Calculated properties

Y2ZnPtO6 in P21/c, electrons by r2SCAN + SOC => thermoelectric power at 300 K and a carrier density of 1e+18 cm⁻³ -644 μV/K, thermoelectric power at 300 K and a carrier density of 1e+19 cm⁻³ -446 μV/K, thermoelectric power at 300 K and a carrier density of 1e+20 cm⁻³ -252 μV/K, thermoelectric power at 300 K and a carrier density of 1e+21 cm⁻³ -91 μV/K
PtPd<sub>5</sub>Mg<sub>2</sub> in Pbam, No. 55 by r2SCAN => calculated E<sub>g</sub>^SOC 0.00 eV
Cu<sub>5</sub>SrP<sub>2</sub> in Immm, No. 71 by r2SCAN => Cu–P nearest-neighbor distance 2.25 Å, Sr–P nearest-neighbor distance 3.03 Å
Ti<sub>7</sub>Ga<sub>2</sub>O<sub>6</sub> in C2/m, No. 12 by r2SCAN+DMFT at 600 K with no U on the anions => conductivity spectral weight from 0 to 0.5 eV in DMFT, normalised to its band-theory value 105 %, light transmittance τ<sub>v</sub> (metal film, thickness 10 nm, DMFT) 38 %, DMFT solar absorptance of a flat surface 49.5 %, DMFT-calculated linear absorption coefficient for 5000 nm light 16.1 per μm, R(5000 nm) from DMFT 73 %, calculated paramagnetic-state gap in the dynamical mean-field theory calculation of optical properties 0.0 eV
Cs16HgZn4P8 in R-3m, temperature: 300 by Boltzmann equation in r2SCAN => average phonon broadening relative to mode frequency at 300 K from the BTE with the r2SCAN functional 8.53 %
CrSe in P4/nmm by HSE06 => calculated energy gap 0.96 eV
Zn<sub>2</sub>Te<sub>3</sub>O<sub>8</sub> in C2/c, No. 15 by HSEsol => V/N 14.4 Å^3/atom; vs expt.: volume = 14.82 Å³/atom (diffraction)
ordered CuAlTe<sub>1.5</sub>Se<sub>0.5</sub> in C2, No. 5, Cu-site Er by r2SCAN+rVV10 with HSE06 band edges (remark: further charges may be stable) => zero-phonon energy for electron capture at a centre of charge +2 1.03 eV, Franck-Condon shift d<sub>FC</sub> for capture of an electron by a center of charge +2 0.42 eV, mean phonon energy ħω for electron capture at q = +2 20 meV, lower bound on the HR factor for electron capture at charge +2 21.3, classical NMP barrier (e⁻ capture, initial charge state +2) 0.22 eV, peak photon energy emitted if electron capture by the +2 charge state is radiative 0.61 eV
(20-1)-oriented Ga<sub>3</sub>PdLa<sub>2</sub> surface in Cm, No. 8 by r2SCAN => r2SCAN molecular adsorption energy of N<sub>2</sub> -0.62 eV
C26H28Cl2CuN4O8 in P-1 by HSE06 => calculated energy gap 3.51 eV
tetragonal cesium azide (100) on a monoclinic bismuth vanadate (11-1) substrate by r2SCAN+rVV10 => work of interfacial separation 0.583 J m⁻², minimum interfacial distance 2.61 Å, interface dipole potential step ΔV -0.512 eV
GaSc<sub>2</sub>F<sub>9</sub> in P-3m1, No. 164, [0001] axis strained uniaxially by -1.2% by PBEsol => calculated minimum direct band gap 6.562 eV